Computed values

compound  space group  case  functional  volume [Å3/atom]  expt.
delafossite AgInO2  -  [11-20] axis strained uniaxially by +2%  SOGGA  14.7  unstrained AgInO2 (R-3m): volume 14.63 Å³/atom (diffraction)
Lu2CuO4  I4/mmm, tetragonal  -  DFT-HSE06  11.8  -
CsGaH4  F-43m, cubic  -  DFT-PBEsol  19.1  -
CaCu0.25Au0.75In2  Cmcm, orthorhombic  random-alloy phase  DFT-r2SCAN  23.3  -
PdTe2  P-3m1  -  optB86b-vdW  24.6  volume 23.90 Å³/atom (113 K, diffraction)
RbAsCl6  F-43m  -  r²SCAN+rVV10  28.9  -
ZnGaAlSe4  I-4, tetragonal  -  DFT-r2SCAN  24.0  -
V12MoRu3  P4/mmm, tetragonal  -  DFT-r2SCAN  13.3  -
K2ZrO2(O2)  C2/c, monoclinic  -  DFT-r2SCAN  16.7  -
Sr2RhGa6  P-3m1  -  PET-MAD-S 1.6 (machine-learned potential)  20.4  -
ordered Ba0.75Ca0.25Se  P4/mmm, tetragonal  -  r²SCAN+D3(BJ)-ATM  33.9  -
W3TeO12  R-3, rhombohedral  -  MACE-MPA-0 (machine-learned potential)  13.3  -
Hf2PtAl3  Cmmm, orthorhombic  -  DFT-HSE06  17.2  -
K2PbBi2  Ibam  -  HISS  44.2  -
Rb2TeI6  Fm-3m  -  optB86b-vdW  43.0  -
Zr  Fm-3m, cubic  -  DFT-PBEsol  22.2  Zr (Im-3m): volume 23.72 Å³/atom (diffraction)
Cs2Y6N2Te7  C2/m, monoclinic  -  r²SCAN+rVV10  32.4  -
TiPtAl2  P4/mmm  -  MACE-MPA-0 (machine-learned potential)  15.3  -
ordered Cd0.5Hg0.5Se  Cm, monoclinic  -  DFT-PBEsol  28.5  -
Hf6Co5  Immm  -  DFT-r2SCAN  16.8  -
Na2Cu(NO3)4  P21/c  -  r²SCAN+U  12.7  -
Ce2FeCo3P4  C222, orthorhombic  -  MACE-MPA-0 (machine-learned potential)  14.2  -
CoRuSiP  Pmn21, orthorhombic  -  DFT-r2SCAN  12.4  -
Cm2Br3  C2/m, monoclinic  -  r²SCAN+rVV10  30.6  -
Ir2MnAl  P4/mmm, tetragonal  -  DFT-r2SCAN  13.6  -
Cs2YPuO6  Fm-3m, cubic  -  DFT-r2SCAN  16.6  -
LaPbBi2  P4/mmm, tetragonal  -  MS-PBEl  30.6  -
C6H8Li2O4  P-1, triclinic  -  r²SCAN+rVV10  8.7  volume 9.01 Å³/atom (120 K, diffraction)
ZrFeZn5  P4/mmm, tetragonal  -  PET-OMat-S (machine-learned potential)  16.4  -
YPb2  I41/amd  -  DFT-r2SCAN  31.2  YPb2 (Cmcm): volume 27.77 Å³/atom (diffraction)
Zr2Ti2Ge3  C2/m, monoclinic  -  DFT-PBEsol  19.5  -
CeNiBeP2  I-4m2  -  DFT-r2SCAN  15.3  -